DFT results

Compound & Symmetry & System & lab value & Functional & Remark & Result \\
\hline
ScGaSeTe2 & R-3m, rhombohedral & - & - & HSE06 & - & calculated band gap 0.0 eV \\
Sn2Li2La3 & Immm, orthorhombic & biaxial ε∥ = -2.4%, (001) plane & - & r2SCAN & - & lattice constant a 4.530 Å; lattice constant b 4.632 Å; lattice constant c 19.33 Å; density 5.470 g/cm³; mean distance to the nearest neighbour 2.946 Å; shortest distance from Sn to its first shell of neighbours 2.701 Å \\
Mg2CaF6 & C2/m, monoclinic & - & - & HSE06 & - & calculated least direct gap 9.36 eV; calculated band gap with spin-orbit coupling 9.35 eV \\
SiTe2O8 & C2, monoclinic & (0 0 1)-oriented surface & - & r2SCAN & - & surface energy 1.4 J/m² \\
LaHBr2 & P63/mmc & - & - & G0W0+BSE & doubtful & binding energy of the lowest direct exciton 0.697 eV; energy of the lowest bright exciton 5.301 eV; refractive index at 589 nm with excitons 2.067 \\
a-Si0.41Al0.38Ca0.21O0.64N0.64 & - & - & - & r2SCAN+rVV10 & a learned potential made the glass & harmonic heat capacity (500 K) 0.943 J/(g K); harmonic heat capacity (600 K) 0.996 J/(g K) \\
TaGd2NaO6 & P21/c, monoclinic & - & - & r2SCAN & - & electrons per atom (filled shells, O 2p) 4.9; band centre from the valence band top (filled shells, O 2p) -1.73 eV \\
HfNbCr4 & F-43m & +3% biaxial strain in the (110) plane & - & PBEsol & - & lowest optical phonon at the zone centre (negative if imaginary) 161.2 cm⁻¹ \\
amorphous SiO2/predominantly crystalline HfO2 with an oxide layer of 50% dysprosium and 50% titanium & - & - & - & r2SCAN & a learned potential made the glass & threshold shift -0.219 V; added thickness 2.481 Å; energy per cation from its crystalline oxide -0.028 eV \\
Ca3MnN3 & P63/m & - & - & r2SCAN & - & bulk modulus 88 GPa \\
SnGaZn2 & I-42d, tetragonal & - & - & r2SCAN & - & resistivity times mean free path along worst axis 48.8 ×10⁻¹⁶ Ω m² \\
CaVO3 & P-1 & - & - & HSE06 & - & calculated least direct gap 1.61 eV \\
orthorhombic cesium lead trichloride & Pnma, orthorhombic & - & - & r2SCAN shifted to the HSE06 gap with spin–orbit coupling & - & refractive index at long wavelengths 1.96; electronic permittivity 3.82; refractive index at 589 nm 2.13; birefringence at long wavelengths 0.030; birefringence at 589 nm 0.047; onset of direct absorption at 1 per μm 2.10 eV \\
ordered Ba0.75Ca0.25Se & Cmmm, orthorhombic & valence-band holes & - & r2SCAN with spin–orbit coupling & - & Seebeck coefficient at 900 K (doping 1e+18 per cm³) 711 μV/K; Seebeck coefficient at 900 K (doping 1e+19 per cm³) 513 μV/K; Seebeck coefficient at 900 K (doping 1e+20 per cm³) 320 μV/K; Seebeck coefficient at 900 K (doping 1e+21 per cm³) 150 μV/K \\
AlInCu2S4 & I-4, tetragonal & - & - & PBEsol, with HSE06's band energies & - & weighted hole mobility 88 cm²/(V s); hole mobility in the basal plane, where the crystal is tetragonal, trigonal or hexagonal 22 cm²/(V s) \\
C16 NiZr2 & I4/mcm, tetragonal & - & formation enthalpy = -112 kJ/mol (powder, calorimetry) & r2SCAN+D4 & - & formation energy -0.3 eV per atom \\